Calculations on CsSnI3 (Pnma, no. 62) with r2SCAN+rVV10 yield a m_e* along b of 0.12 m0, an effective electron mass in the c direction of 0.48 m0 and an electron effective mass along the a axis of 0.55 m0.
Calculations on FeMo2S4 (C2/c, no. 15) with r2SCAN yield an elastic constant C46 of 17.3 GPa.
With r2SCAN+rVV10, we obtain for RuTe2(111) (Pa-3) on top of SnS(100) (Pnma) an ideal work of separation of 0.49 J/m², a closest atomic contact across the interface of 2.98 angstrom and an interfacial dipole of 0.61 eV.
Calculations on Y2ScAlN (P4/mmm, no. 123) with r2SCAN yield an EFG tensor eigenvalue V_zz for Al of -0.85 ×10²¹ V/m², an Al quadrupolar asymmetry parameter η_Q of 0.00, a magnitude of C_Q(Al) of 3.00 MHz, an Al NQR frequency ν_NQR (highest line) of 0.900 MHz and an EFG tensor eigenvalue V_zz for N of 0.04 ×10²¹ V/m².
With r2SCAN, we obtain for Er2Rh3Si (R-3m, no. 166) a highest phonon energy ħω_max of 47 meV.
With r2SCAN+U, we obtain for manganotantalite (MnTa2O6) a Mn 3d electron count per atom (filled states) of 5.1, a DOS-weighted average of E − E_VBM over occupied Mn 3d states of -2.06 eV, a Ta 5d electron count per atom (filled states) of 2.3, a DOS-weighted average of E − E_VBM over occupied Ta 5d states of -4.90 eV, an O 2p electron count per atom (filled states) of 4.9 and a DOS-weighted average of E − E_VBM over occupied O 2p states of -3.73 eV.
With r2SCAN, we obtain for Cu2Au4AlSn (R-3m, no. 166) a product of resistivity and electron mean free path along the least favourable axis of 10.8 ×10⁻¹⁶ Ω m².
Calculations on NaAu2Ga4 (Pnma, no. 62) with r2SCAN yield a spectral reflectance R(λ) at 450 nm of 64 %, a spectral reflectance R(λ) at 550 nm of 64 %, a spectral reflectance R(λ) at 633 nm of 67 % and a spectral reflectance R(λ) at 650 nm of 68 %.
With HSE06, we obtain for PdNiSn (P4/nmm) a density of states within about 0.2 eV of the Fermi energy of 0.162 states/eV per atom.
With HSE06+D3, we obtain for CdI2-type GeS2 an atomic volume of 19 Å³ per atom. When GeS2 (I-42d) is measured, the volume is 22.88 Å³/atom (diffraction).
Calculations on RbErS2(10-14) (R-3m) grown on Ge(110) (Fd-3m) with r2SCAN+rVV10 with HSE06 band edges (remark: 4f levels left out) yield a valence band step from Ge to RbErS2 of -2.02 eV and a conduction band step from Ge to RbErS2 of 0.471 eV.
Calculations on LaCo3Zn2 (P6/mmm, no. 191) with r2SCAN yield an energy width ΔE of the hyperbolic window of 0.00 eV and an average interband ε₂ between 800 and 2500 nm of 33.
With r2SCAN, we obtain for BaSr2CaNi (P4/mmm) a Sr–Ni nearest-neighbor distance of 3.00 angstrom, a Ba–Ni nearest-neighbor distance of 3.03 angstrom and a Ba–Ca nearest-neighbor distance of 4.25 angstrom.
Calculations on Fe6OF11 (Cm, no. 8) with r2SCAN+U yield a shear modulus of 36.7 GPa, a Young's modulus (Y) of 99.3 GPa, a Poisson's ratio σ of 0.35, a crystallographic density D_x of 4.30 g/cc, an incompressibility K of 113 GPa and a universal anisotropy factor A_U of 1.7.
With PBEsol + SOC, we obtain for YZnSn2 (P4/nmm, no. 129) a dimensionless electron–phonon coupling (EPC) strength λ of 0.67, a percentage of the electron-phonon coupling constant λ from the three lowest branches of 51 %, a superconducting transition temperature of 1.3 K, a T_c^aniso of 1.3 K, a T_c^McMillan of 1.6 K and a superconducting transition temperature from the Allen–Dynes formula of 1.7 K.
Calculations on C10H10CaO8S2 (P-1, no. 2) with HSE06 yield a calculated smallest direct band-gap energy E_g,dir of 3.72 eV and a calculated SOC-corrected band gap of 3.72 eV.